DFT results

L10 PtCd, spin-orbit: if heavy | the Boltzmann equation for a metal (on r2SCAN's electron-phonon coupling, with PBEsol's spin-orbit correction) | resistivity due to phonon scattering at room temperature, calculated with the r2SCAN functional and any correction for spin-orbit interaction 4.31 μΩ cm | intrinsic (phonon-limited) resistivity along the easy transport direction at room temperature 3.20 μΩ cm | ratio of the resistivity along the least conductive direction to that along the most conductive 1.63 | electron mean free path λ at room temperature (r2SCAN, with any SOC correction) 29.1 nm | Drude relaxation time at room temperature (r2SCAN, with any spin-orbit correction) 24.1 fs | line resistivity at 8 nm linewidth and 300 K (square cross-section, r2SCAN with any spin-orbit coupling correction) 15.6 μΩ cm
TiIrCo$_2$ in P4/mmm | LDA | ΔE$_f$ -0.51 eV/atom
Ir5Al in Cmmm | r²SCAN | bare plasma frequency ω$_{pl}$ 4.50 eV | rms electron group velocity at E$_F$ 3.70 ×10⁵ m/s | resistivity–mean free path product (ρλ) 9.85 ×10⁻¹⁶ Ω m² | plasma frequency along the direction where it is lowest 3.45 eV | Drude plasma energy (maximum over directions) 5.03 eV | resistivity–mean free path product along the best axis 8.07 ×10⁻¹⁶ Ω m²
Fe3Ir4Al8 in Pm-3m | r²SCAN | ΔE$_f$ -0.70 eV/atom
VFe$_8$ in I4/mmm | r²SCAN | bare plasma frequency ω$_{pl}$ 4.79 eV | rms electron group velocity at E$_F$ 4.39 ×10⁵ m/s | resistivity–mean free path product (ρλ) 11.0 ×10⁻¹⁶ Ω m² | plasma frequency along the direction where it is lowest 4.63 eV | Drude plasma energy (maximum over directions) 5.10 eV | resistivity–mean free path product along the best axis 9.26 ×10⁻¹⁶ Ω m²
ordered Hf$_{0.875}$Zr$_{0.125}$O$_2$ in I$\bar{4}$m2, hole carriers | r2SCAN + spin-orbit coupling | thermopower S with 1e+18 carriers/cm³ at room temperature 782 μV K⁻¹ | thermopower S with 1e+19 carriers/cm³ at room temperature 584 μV K⁻¹ | thermopower S with 1e+20 carriers/cm³ at room temperature 387 μV K⁻¹ | thermopower S with 1e+21 carriers/cm³ at room temperature 199 μV K⁻¹
ThTe$_2$I$_2$ in C2/m | r²SCAN | E$_g$ (r2SCAN, no SOC) 1.01 eV
Na2Ba2UO2S4 in P-1, Mg on Na's site | r2SCAN with HSE06 band edges (remark: further charges may be stable) | number of unpaired electrons per defect of charge +1 0.00 | number of unpaired electrons per defect of charge 0 1
NaIn2PaSe4 in P2/m | r2SCAN + spin-orbit coupling | spin splitting of the valence band 0.00 meV | VB spin-splitting coefficient α 0.00 eV Å | conduction-band spin splitting 0.00 meV | spin-splitting coefficient α$_{CB}$ 0.00 eV Å
hexagonal GaN(11$\bar{2}$0)/tetragonal Si$_3$Ge(112) [diamond structure (110)] stack | r2SCAN+rVV10 with HSE06 band edges | band offset VBM(GaN) − VBM(Si$_3$Ge) -1.88 eV | band offset CBM(GaN) − CBM(Si$_3$Ge) 0.50 eV
FrEuCl$_3$ in P4/mbm | r2SCAN+rVV10 | electron DOS mass m$_{de}$ 0.23 m₀ | conduction band effective density of states N$_c$ at room temperature 2.8e+18 per cm³ | energy separation to the next conduction band of the same spin 0.20 eV | energy distance to the bottom of the conduction band of opposite spin 0.11 eV | hole effective mass 15 m₀ | hole DOS mass m$_{dh}$ 14 m₀
AgMnCl$_3$ in R$\bar{3}$ | r2SCAN+U | E above hull 7 meV atom⁻¹ | mass per unit volume 3.91 g/cm³
Ga16Mo7SeO48 in Fmmm, (111) surface | r²SCAN | surface energy γ 0.94 J m-2
SrAl$_4$O$_7$ in C2/c, V$_{\mathrm{Sr}}$, in the growth limit that most favours this defect | r2SCAN with HSE06 band edges (remark: further charges may be stable) | formation energy at the VBM for charge state -1 6.33 eV | formation energy at the VBM for charge state -2 7.88 eV
La$_2$ZnSe$_4$ in P2$_1$/m | r2SCAN+rVV10 shifted to the HSE06 gap | refractive index at 589 nm for light polarized along b 3.01 | refractive index n at 589 nm for polarisation normal to (100) 3.08 | refractive index along the c axis at 589 nm 3.13
Mn$_3$Ta$_2$O$_8$ in I4$_1$/a | rev-vdW-DF2 | spin moment at the Mn site 4.06 μB
KH in Fm$\bar{3}$m, conduction electrons | r2SCAN + spin-orbit coupling | peak τ-scaled power factor σS²/τ at room temperature 13 ×10¹⁰ W/(m K² s) | peak τ-scaled power factor σS²/τ at 600 K 37 ×10¹⁰ W/(m K² s) | peak τ-scaled power factor σS²/τ at 900 K 67 ×10¹⁰ W/(m K² s)
K$_4$Ce$_3$AcSe$_8$ in R$\bar{3}$m | r2SCAN+rVV10 | Ac 5f PDOS per atom integrated over occupied states 0.4 | normalized first moment of the occupied Ac 5f projected density of states about the VBM -2.30 eV | Se 4p PDOS per atom integrated over occupied states 4.8 | normalized first moment of the occupied Se 4p projected density of states about the VBM -2.55 eV
Y2NbCu6 in P6/mmm | AM05 | mean density of states in a window of roughly ±0.2 eV centred on E$_F$ 0.672 states/eV per atom
Tm$_4$Ni$_2$C$_5$ in Pmm2 | r²SCAN | shear elastic modulus 101 GPa | Young's modulus of elasticity 248 GPa
paramelaconite (Cu$_4$O$_3$), temperature: 300, grain: 50 | r2SCAN+U (remark: without scattering by spins) | phonon thermal conductivity κ$_{ph}$ in the direction where it is highest, from the Boltzmann equation with r2SCAN+U at room temperature 15.95 W m-1 K-1 | orientation-averaged κ$_{ph}$ at room temperature with all elements monoisotopic (Boltzmann transport, r2SCAN with a Hubbard U correction) 14.48 W m-1 K-1 | lattice thermal conductivity along the a axis at room temperature from the Boltzmann transport equation with r2SCAN+U 15.95 W m-1 K-1 | b-axis κ$_L$ at room temperature from the phonon BTE with r2SCAN+U 15.95 W m-1 K-1 | κ$_{ph}$ ∥ c (300 K, BTE, r2SCAN with Hubbard U) 10.24 W m-1 K-1
TlCaScBr$_6$ in P$\bar{3}$1c | r2SCAN+rVV10 | principal EFG component V$_{zz}$ at the Sc site -0.33 ×10²¹ V/m² | asymmetry parameter of the electric field gradient at Sc 0.00 | absolute value of eQV_zz/h at the scandium nucleus 1.77 MHz | frequency of the uppermost Sc NQR line 0.380 MHz | principal EFG component V$_{zz}$ at the Br site 10.9 ×10²¹ V/m² | asymmetry parameter of the electric field gradient at Br 0.87
Tm$_5$Sb$_2$ in Cmcm, (151) surface plane | r2SCAN+rVV10 | WF 3.54 eV
CaO$_2$ in Pna2$_1$, under biaxial strain of -3% in the (001) plane | PBEsol (remark: without LO-TO splitting) | highest-frequency Γ mode without LO–TO splitting 886 cm^-1
Hg3CdS4 in I-42m, Hg vacancy, site 4d at 0 0.5 0.25, in the growth that favours it most | r2SCAN+rVV10 with HSE06 band edges (remark: further charges may be stable) | formation energy (E$_F$ = E$_g$/2) 1.53 eV
Sr$_2$Au$_{15}$Sb$_2$ in R$\bar{3}$m | r²SCAN | density of states at the Fermi level 0.30 per eV per atom
Ba2CuAu in P63/mmc, +1.5% uniaxial strain along [1-100], other dimensions held | PBEsol | lowest optical-branch frequency at the BZ center (negative for an imaginary mode) 11.68 cm^-1
YCsP2Se5S2 in #5 | r2SCAN+rVV10 | m$_e$* at 15° from the (100) plane normal 0.27 m₀ | effective mass of electrons along the crystallographic b axis 0.46 m₀ | electron effective mass in a direction tilted 15 degrees from the c axis 2.1 m₀
VTa$_2$B$_2$ in P4/mbm | r²SCAN | ΔE$_f$ -0.82 eV/atom
LiH$_2$AsO$_4$ in Pna2$_1$ | r²SCAN | rms atomic displacement of lithium per Cartesian direction at 298 K 0.126 Å | rms atomic displacement of hydrogen per Cartesian direction at 298 K 0.166 Å | rms atomic displacement of arsenic per Cartesian direction at 298 K 0.106 Å | rms atomic displacement of oxygen per Cartesian direction at 298 K 0.136 Å
HoMn$_2$Ge$_2$ in I4/mmm, (103) surface plane, terminated by Mn over Ge | r²SCAN | WF 3.97 eV
CdSe in P3$_2$21 | r2SCAN+rVV10 | average volume per atom 24.1 Å3/atom [experiment: CdSe (P63mc): volume = 28.05 Å³/atom (diffraction)]